First-principles data

At the DFT-PBE level, cubic BN shows a coefficient of linear expansion at 300 K averaged over the three principal axes of 1.802 ppm/°C, an average Grüneisen parameter at 300 K of 0.871, a Cp (300 K) of 16.578 J/(mol K) and an entropy at 298.15 K of 6.850 J/(mol K). As measured, it has a linear thermal expansion coefficient of 3.5 10⁻⁶/K (cubic (zincblende), 273 to 673 K, approximate) and a heat capacity of 14.9 J/(mol K) (zincblende, 300 K). As measured, BN (P63/mmc) has a standard entropy of 15 J/(mol K) (298.15 K, evaluated compilation). According to a learned potential, quasi-harmonic to first order, at constant pressure, on a structure that the potential relaxed and DFT didn't, ReOs6 [Pnma, no. 62] has a heat capacity at constant pressure at 300 K by a learned potential of 166.6 J/(mol K).